Compound	Space group	System	Method	Remark	Result	observed
4H-SiC(000-1)/AuSn interface	-	-	r²SCAN with HSE06 band edges	this method failed its lab check	Schottky barrier to the conduction band 2.05 eV; Schottky barrier to the valence band 1.09 eV	-
CaVF6	P-1	-	r²SCAN+U	-	electron effective mass at 38° from the normal to the bc plane 12 mₑ; conduction-band effective mass 17° off the ac-plane normal 19 mₑ; electron m* at 26° relative to the a axis 27 mₑ	-
Ba3Fe2MoO9	P-3m1, No. 164	-	r²SCAN+U	-	hole eff. mass (ab plane) 1.2 mₑ; hole effective mass along the c axis 2.3 mₑ	-
Mn3V2Si3O12	P-1, No. 2	-	r²SCAN+U	-	per-atom electron population of the occupied O(2p) states 5.2; O 2p-band center vs. VBM (occupied states) -4.85 eV	-
C11H16N3O8P	P-1, No. 2	-	HSE	-	calculated Eg (direct) 2.97 eV; calculated band gap including spin-orbit coupling 2.97 eV	-
Ca3Fe3N5	P-1, No. 2	-	r²SCAN	-	elastic constant C44 52.8 GPa; elastic constant C55 57.6 GPa; elastic constant C66 60.7 GPa; elastic constant C14 -15.3 GPa; elastic constant C15 2.2 GPa; elastic constant C16 -6.4 GPa	-
vanadium ditelluride	P-6m2, No. 187	-	r²SCAN+rVV10	-	cell volume per atom 26 Å³/atom	VTe2 (C2/m): volume = 24.47 Å³/atom (diffraction)
CoSeO3·H2O	P21/c, No. 14	-	r²SCAN+U+rVV10	-	K/G 1.49; longitudinal acoustic velocity 4.13 km/s; S-wave velocity VS 2.46 km/s; vm 2.72 km/s; Debye temp. 367 K; minimum lattice contribution to the thermal conductivity 1.0 W m-1 K-1	-
hexagonal La2O3	P-3m1	-	r²SCAN+U	-	mass per unit volume 6.58 g/cc; decomposition energy (negative if stable) -446 meV/atom	density = 6.51 g/cm³ (approximate)
LaPtI	P-3m1, No. 164	-	PET-MAD-S 1.6+D3(BJ) (machine-learned potential)	doubtful: it relaxed to a cell whose proportions differ from the given one's by over 8%	isotropic shear modulus μ (Hill approximation) 7.75 GPa; Young's modulus (Voigt–Reuss–Hill average) 21.49 GPa; C11 63.44 GPa; C12 52.46 GPa; C13 14.66 GPa; C33 31.70 GPa	-
Cu5S4	I-42m, No. 121	-	r²SCAN	-	average volume of copper atoms by Bader partitioning 12.3 Å3; average volume of sulfur atoms by Bader partitioning 21.5 Å3	-
TaNb10	C2/m, No. 12	-	r²SCAN	-	N(EF) with SOC 1.39 per eV per atom; cohesive energy including spin-orbit coupling 6.46 eV atom⁻¹	-
Ac2Sc4O8IBr	I4/mmm	-	MACE-MPA-0+D3(BJ) (machine-learned potential)	-	C11 195.6 GPa; C12 43.26 GPa; C13 16.25 GPa; C33 57.57 GPa; C44 -23.76 GPa	-
SrCaNi4Sn2	P-6m2, No. 187	-	r²SCAN	-	magnitude of CQ(Ca) 3.52 MHz; highest-frequency Ca NQR line 0.753 MHz; electric field gradient Vzz at Sn 22.5 ×10²¹ V/m²; asymmetry parameter η of the Sn EFG tensor 0.00	-
CsLi3(NO3)4	R32, No. 155	-	r²SCAN	-	distance to the convex hull 70 meV/atom; energy of cohesion 3.90 eV atom⁻¹; mass per unit volume 2.72 g/cc	-
defect stannite zinc gallium selenide	-	at 300 K	r²SCAN	-	median heat-carrier MFP 94 nm; median phonon group velocity (heat-carrying modes) 2.1 km/s; median phonon scattering time for heat-carrying modes 44 ps	-